Simulation summary

According to r2SCAN+rVV10, RbV₂OTe₂ [P4/mmm, #123] has a modulus of rigidity of 33.2 GPa and an E of 82 GPa.
At the r2SCANh level, rock-salt baria [Fm3̄m, #225] shows a net magnetic moment μ of 0.0 μB/atom.
According to PET-MAD-S 1.6 (machine-learned potential), Ag (metallic silver) (+3% shear strain between [110] and [001]) has a total energy per atom referenced to zero strain of 2.062 meV atom⁻¹ and a τ_shear of 1.269 GPa.
According to GGA-PBE, PdSe (palladium monoselenide) [P4₂/mmc, #131] has a mean atomic volume of 23 A^3/atom. Experimentally, PdSe (P42/mbc) has a volume of 19.50 Å³/atom (153 K, diffraction).
According to r²SCAN, TiMn₆Ge₆ [Immm, #71] has a heat of formation of -0.2 eV/atom.
According to PET-OMat-S+D3(BJ) (machine-learned potential), a two-dimensional crystal of InGaSe₂ [P3m1, #156] (1 layer) has a cleavage energy Ecl of 0.3 J/m^2.
At the HSE level, SiSSe [P3m1, #156] (on the lattice of GeSSe) shows a theoretical electronic band gap of 1.5 eV.
According to Stillinger-Weber (force field), CdTe (cadmium(II) telluride) (-2.4% biaxial strain in the (001) plane) has a mean atomic volume of 33 A^3/atom. In the lab, unstrained CdTe (F-43m) shows a volume of 34.01 Å³/atom (diffraction).
According to GGA-PBEsol, Sb₄C₃ [R3̄m, #166] has a density of electronic states g(E) within roughly 0.2 eV on either side of the Fermi level of 0.247 states/eV per atom, a shear modulus (VRH average) of 39.28 GPa, a Young's modulus (Voigt–Reuss–Hill average) of 97.18 GPa, an elastic modulus C11 of 173.7 GPa, an elastic modulus C12 of 52.06 GPa and an elastic modulus C13 of 19.94 GPa.
At the r²SCAN level, YAl2Si2 [P-3m1] shows a mean atomic volume of 20 A^3/atom. In the lab, it shows a volume of 20.06 Å³/atom (diffraction).
At the GGA-PBEsol level, rock-salt lead monoselenide [Fm3̄m, #225] shows a mean atomic volume of 28 A^3/atom. In the lab, PbSe (Fm-3m) shows a volume of 28.67 Å³/atom (298 K, diffraction).
According to r²SCAN, LiAlH₄ (lithium alanate) [Cc, #9] has a bulk modulus of 5 GPa.
At the r²SCAN level, PdBi [Cmcm, #63] shows a net magnetic moment μ of 0.0 μB/atom.
At the PET-OMat-S (machine-learned potential) level, PdNiSn₂ [P3̄m1, #164] shows a shear modulus (VRH average) of 35.27 GPa, a Young's modulus (Voigt–Reuss–Hill average) of 95.32 GPa, an elastic modulus C11 of 136.4 GPa, an elastic modulus C12 of 97.45 GPa, an elastic modulus C13 of 82.77 GPa and an elastic modulus C33 of 162.8 GPa.
According to r²SCAN, MoRu₃ [P6̄m2, #187] has an in-plane ρ0 × λ (⊥ c) of 5.245 10⁻¹⁶ Ω m² and a ρλ figure of merit for c-axis transport of 6.532 10⁻¹⁶ Ω m².
At the GGA-PBEsol level, W (wolfram) shows a mean atomic volume of 16 A^3/atom. When W (Im-3m) is measured, the volume is 15.85 Å³/atom (298 K, diffraction).